DFT (r2SCAN) gives B2Cr2Ti (I4/mmm) (remark: elastically unstable) a theoretical density of 5.81 g/cc.
r²SCAN+rVV10 gives Ag2MnSe4Si (I-42m) a modulus of rigidity (G) of 13.1 GPa, a Young's modulus (Y) of 36.5 GPa, a Poisson's ratio ν of 0.40, a theoretical density of 5.22 g/cc, an incompressibility K of 58.2 GPa and an elastic anisotropy (universal index) of 0.51.
DFT (r2SCAN) predicts that Mn4MoV (C2) has a maximum local spin magnetic moment μ_spin within a sphere of 2.81 Bohr magnetons.
DFT (r2SCAN) predicts that Sn on Si's site in amorphous SiO2 (mean over sites) (remark: the same calculation in HSE06 failed its lab check; a learned potential made the glass) has a (+/0) donor level above the valence band of -0.34 eV, a (0/-) acceptor level above the valence band of 4.54 eV, a (-/2-) double acceptor level above the valence band of 4.99 eV and a (0/2-) transition level above the valence band of 4.77 eV.
DFT (r2SCAN) gives BaMg2V2O8 (R-3) (at 600 K) a median mean free path of heat-carrying phonons of 3.4 nm, a median speed of heat-carrying phonons of 2.6 km/s and a median phonon scattering time for heat-carrying modes of 1.2 ps.
DFT (r2SCAN) predicts that RuTi5 (P4/mmm) has a unit-cell parameter a of 3.045 Å, a lattice constant c of 10.57 Å, a theoretical density of 5.769 g/cc and an average nearest-neighbor distance of 2.744 Å.
hybrid DFT (HSE06) gives the Si vacancy (V_{Si}) in reidite (zirconium silicate) (remark: further charges may be stable) a (0/-) acceptor level above the valence band of 1.93 eV, a (0/-) acceptor level below the conduction band of 4.04 eV, a (-/4-) transition level above the valence band of 2.39 eV and a (-/4-) transition level below the conduction band of 3.59 eV.
r²SCAN+U gives KNiP3O9 (R3) a specific heat capacity at constant volume cV (T = 298 K) of 0.674 J g⁻¹ K⁻¹.
HSE06, on the structure from r²SCAN+U gives MoO6V3 (R3) an electronic part of the relative permittivity (εel) of 6.54.
DFT (r2SCAN) gives HfMn2Ti3 (P4/mmm) an incompressibility of 76 GPa.
RPA@r²SCAN predicts that In2PSb (C2/m) (remark: doubtful: it includes the strain energy of another functional's geometry) has a ΔEf of -0.03 eV atom⁻¹.
r²SCAN+U predicts that columbite-type zinc metavanadate has a V/N of 10.0 Å^3/atom. Measurements on ZnV2O6 (C2) find a volume of 11.07 Å³/atom (diffraction).
DFT (r2SCAN) predicts that C2N4NbTi5 (Amm2) has a V/N of 10.8 Å^3/atom.
TASK predicts that Ag3SbO4 (P4122) has a calculated electronic band gap of 0.67 eV.
DFT-PBEsol gives B3CHf2 (Imm2) a lowest ω_opt(Γ) (< 0 if imaginary) of 120.8 cm-1.
DFT-PBEsol predicts that Al4Sb3Se (Cmmm) has a V/N of 22.3 Å^3/atom.
DFT (r2SCAN) gives Cr3Se6Tl2 (C2/m) an electronic DOS at the Fermi energy of 0.28 per eV per atom.
r²SCAN shifted to the HSE06 gap gives Ba3O5SSc2 (P4/mmm) a no(589 nm) of 2.12 and a n (E ∥ c, λ = 589 nm) of 2.16.
DFT (r2SCAN) predicts that C2TaW (P6_3/mmc) has a magnetic moment of 0.00 μB per atom.
DFT (r2SCAN) gives B2Ru5SnY2 (P4/mbm) a wavelength of the dip in R(λ) of 530 nm and a reflectance at the local minimum of the reflection spectrum of 38 %.
r²SCAN+D3(BJ) gives AlGa3S2Se2 (P3m1) (uniaxial [1-100] strain of +2.4%, laterally clamped) a calculated direct band gap of 1.762 eV.
HSE06 + SOC gives the interface of AlAs0.8125P0.1875 with In0.3125Al0.3125Ga0.375As0.125P0.875 on a (001) GaAs0.8125P0.1875 substrate an Ec(In0.3125Al0.3125Ga0.375As0.125P0.875) - Ec(AlAs0.8125P0.1875) of 0.207 eV, an Ev(AlAs0.8125P0.1875) - Ev(In0.3125Al0.3125Ga0.375As0.125P0.875) of -0.054 eV, a calculated bandgap of AlAs0.8125P0.1875 of 1.973 eV and a calculated bandgap of In0.3125Al0.3125Ga0.375As0.125P0.875 of 2.125 eV.
DFT (r2SCAN) predicts that Ca2Co12P7 (P-6) has an elastic stiffness constant C11 of 337 GPa, an elastic stiffness constant C12 of 126 GPa, an elastic stiffness constant C13 of 112 GPa, an elastic stiffness constant C33 of 284 GPa and an elastic stiffness constant C44 of 123 GPa.
DFT (r2SCAN) gives a (11-26) slab of Re5W3Zr4 (R-3m) an E_surf of 3.01 J/m².